crystal & space group & case & method & average volume per atom [Å^3/atom] & experiment \\
\hline
tetragonal AuAg₂I₄ & P4̄2m, No. 111 & - & r²SCAN+rVV10 & 34.4 & - \\
rhombohedral SnRbP & R3m, No. 160 & - & PBEsol+D3(BJ) & 29.2 & - \\
O3-ScNaO₂ & - & - & r2SCAN meta-GGA & 11.6 & volume = 11.77 Å³/atom (diffraction) \\
rhombohedral ZrPuAs₂ & R3̄m, No. 166 & - & r2SCAN meta-GGA & 22.6 & - \\
orthorhombic Al₃Ti₂W & Amm2, No. 38 & - & DFT (PBEsol) & 15.4 & - \\
trigonal ZrInKCl₆ & P3̄1c, No. 163 & - & r²SCAN+rVV10 & 31.1 & - \\
tetragonal SnCa₂BaO & P4/mmm, No. 123 & - & DFT (PBEsol) & 25.4 & - \\
spinel trihafnium tetranitride & - & - & mBEEF & 12.9 & Hf3N4 (I-43d): volume = 10.75 Å³/atom (diffraction) \\
tetragonal Co₂AgTa & P4/mmm, No. 123 & - & PET-OMat-S (machine-learned potential) & 14.1 & - \\
orthorhombic NbTaO₄ & Cmmm, No. 65 & - & r2SCAN meta-GGA & 11.8 & - \\
LaMo2Si2C & P4/mmm & - & r2SCAN meta-GGA & 16.4 & - \\
rhombohedral NaYS₂ (sodium yttrium sulfide) & R3̄m, No. 166 & - & mBEEF & 22.6 & volume = 22.49 Å³/atom (302 K, diffraction) \\
rhombohedral Ga₅In₂P₃As₄ & R3m, No. 160 & external pressure of 3 GPa & PET-OMat-S (machine-learned potential) & 23.1 & - \\
rhombohedral CdHgTe₂ & R3m, No. 160 & - & HSE06+D3 & 33.4 & - \\
CuCdO2 & I41/a & - & r²SCAN+U & 11.4 & - \\
triclinic C₁₀H₁₄F₆N₂O₄V₂ & P1̄, No. 2 & - & r²SCAN+rVV10 & 9.2 & volume = 9.55 Å³/atom (93 K, diffraction) \\